Ba2Sr2Y2Cu6O13 [Fmm2], at 300 K by r2SCAN => cubic force at classical thermal amplitudes (% of harmonic) 20, percentage contribution of four-phonon processes to the scattering of heat-carrying phonons 12, percentage of lattice thermal conductivity from wave-like tunnelling 28
LaCoTeO6 [P6_322], temperature: 300 by Boltzmann equation in r²SCAN => r2SCAN BTE lattice thermal conductivity at room temperature, averaged over x, y and z 12.23 W/mK, lowest directional κ_L at room temperature (r2SCAN, phonon BTE) 10.40 W/mK, κ_L anisotropy (max/min) at room temperature from the r²SCAN phonon BTE 1.26, average phonon linewidth-to-frequency ratio at room temperature from the Boltzmann transport equation with r2SCAN 0.69 %, fraction of the phonon thermal conductivity carried by interband tunneling at room temperature (r2SCAN BTE) 1.73 %
zinc-blende gallium(III) arsenide [F-43m], Sn-on-As substitution by DD-RSH-CAM => emission FWHM at room temperature for electron capture in charge state 0 0.27 eV
Li2SnSe3·7H2O [P-1] by r²SCAN+rVV10 => formation energy per atom -1.06 eV/atom
alpha-quartz germanium oxide by r²SCAN shifted to the HSE06 gap => ordinary index n_o at 589 nm (E ⊥ c) 1.69, n (E ∥ c, λ = 589 nm) 1.71 [measured: refractive index = 1.697 (quartz type, single crystal, at 589 nm, in the basal plane), refractive index = 1.735 (at 589 nm, along c, polarizing microscope)]
Ga6Al2N5Sb3 [R3m] by PBEsol => formation energy per atom -0.26 eV/atom
Mo2Pd3Pt4 [C2/m] by r2SCAN => shear modulus μ 110 GPa, Young modulus 289 GPa, Poisson ratio 0.32, calculated density 15.9 g cm⁻³, inverse volume compressibility 260 GPa, universal anisotropy index A^U 0.62
(100) Ca6In2O surface [Fm-3m], Ca termination above 2 In and, on the other side, Ca4O termination above Ca by r2SCAN => mean surface excess energy per unit area 0.67 J/m², mean tensile surface stress averaged over in-plane directions -0.1 N/m
TiNb6Mo2 [C2/m] by r2SCAN => Ti 3d contribution to N(E_F) in states per eV per Ti atom 1.09, Nb 4d contribution to N(E_F) in states per eV per Nb atom 1.00, Mo 4d contribution to N(E_F) in states per eV per Mo atom 0.81
TaCuGe [Pnma] by r2SCAN => stiffness coefficient c44 93.9 GPa, stiffness coefficient c55 76.2 GPa, stiffness coefficient c66 104 GPa
ZrTiCr2Fe2 [Cm] by r2SCAN => resistivity–mean free path product along the worst axis 410 ×10⁻¹⁶ Ω m²
LiCaScF6 [P3] by r2SCAN (remark: doubtful) => orientationally averaged effective hole mass (harmonic average) 4.321 m0
TiNi6Ga [P4/mmm] by r2SCAN (remark: metallic, and in good metals electrons carry most of the heat) => K/μ 2.22, longitudinal sound velocity 6.21 km s⁻¹, speed of sound (transverse waves) 3.30 km s⁻¹, Debye-averaged speed of sound 3.69 km s⁻¹, Debye temperature θ_D 490 K, minimal lattice thermal conductivity (k_min) 1.4 W/mK
ordered Hf0.5Zr0.5Ni5 [Pmmm] by r2SCAN => Ni–Ni nearest-neighbor distance 2.34 Å, minimum Hf–Ni interatomic distance 2.70 Å, minimum Zr–Ni interatomic distance 2.71 Å
CsCuCrTeSe2 [P2_1/m] by r²SCAN+rVV10 => principal EFG component V_zz at the Cs site -9.83 ×10²¹ V/m², η_Q(Cs) 0.66, magnitude of C_Q(Cs) 0.815 MHz, Cs NQR frequency ν_NQR (highest line) 0.167 MHz, principal EFG component V_zz at the Cu site -3.87 ×10²¹ V/m², η_Q(Cu) 0.36
double perovskite barium magnesium tungstate by r2SCAN => formation energy per atom -3.05 eV/atom